P-3m1 HfS2(0001) on C2/c Nb2O5(001) by r2SCAN+rVV10 => W_sep 0.22 J m-2, shortest film–substrate distance 2.19 angstrom, interface dipole (ID) 0.14 eV
CaBiInBr6 in P-31c by HSE06 => calculated smallest valence-to-conduction band separation at the same k-point 3.11 eV, calculated Eg (with SOC) 1.98 eV, calculated SOC-corrected minimum direct gap 1.98 eV
diamond(110) covered by Cu2Sb by r2SCAN with HSE06 band edges (remark: this method failed its lab check) => n-type barrier height 4.06 eV, p-type barrier height 1.23 eV
Ba3PCl3 in Pm-3m by r2SCAN => formation enthalpy -2.34 eV atom⁻¹
LaPdCrO6 in P-31c by r2SCAN => local magnetic moment on Pd -0.03 Bohr magnetons, local magnetic moment on Cr 1.03 Bohr magnetons, local magnetic moment on O -0.03 Bohr magnetons
PdCrSnO6 in P42nm by r2SCAN => tin 5p occupation number per atom 0.8, Sn 5p-band center vs. VBM (occupied states) -4.87 eV, oxygen 2p occupation number per atom 4.9, O 2p-band center vs. VBM (occupied states) -3.46 eV
Mg2Pd9Pt in P4/mmm by r2SCAN => N(EF) with SOC 1.16 per eV per atom
SnGeF6 in C2/c by r2SCAN => average QTAIM atomic volume of Sn 20.7 Å³, average QTAIM atomic volume of Ge 5.5 Å³, average QTAIM atomic volume of F 14.0 Å³
KAcTe2 in R-3m by r2SCAN shifted to the HSE06 gap + SOC => n⊥c (λ = 589 nm) 2.62, n (E ∥ c, λ = 589 nm) 2.43
NbNiGe in Pnma, (100) surface, top layer half a plane of Nb, then Nb and, on the other side, top layer half a plane of Nb, then Ni by r2SCAN => average surface energy 2.50 J m-2, mean tensile surface stress τ (in-plane average) 0.0 N/m
GaGeTe in R-3m by r2SCAN and r2SCAN+rVV10 => low-frequency dielectric constant 11.8
CaC2 in I4/mmm, point defect P_C by r2SCAN with HSE06 band edges => charge-state transition level (0/+) referenced to the VBM 2.54 eV, charge-state transition level (0/+) under the CBM 0.07 eV
CaSiN2 in Pbca by HSE06 => electronic dielectric constant 4.42, RI 2.10, optical birefringence 0.013, reflectivity below the band gap 0.126, electronic polarizability 6.14 Å³ per formula unit
AlB2-type WB2 by r2SCAN => volume 8.8 Å3/atom [observed: volume = 8.03 Å³/atom (diffraction)]
InSn4S5 in I4/m by r2SCAN => imaginary dielectric function ε2 (interband only) at 0.5 eV 0.71, imaginary dielectric function ε2 (interband only) at 0.75 eV 5.9, imaginary dielectric function ε2 (interband only) at 1 eV 22, imaginary dielectric function ε2 (interband only) at 1.25 eV 21, imaginary dielectric function ε2 (interband only) at 1.5 eV 19, imaginary dielectric function ε2 (interband only) at 2 eV 20
NaNb2PS10 in C2/c by r2SCAN + SOC => SOC-induced valence-band spin splitting 0.00 meV, spin-splitting parameter α of the valence band 0.00 eV Å, SOC-induced conduction-band spin splitting 0.00 meV, spin-splitting strength α in the conduction band 0.00 eV Å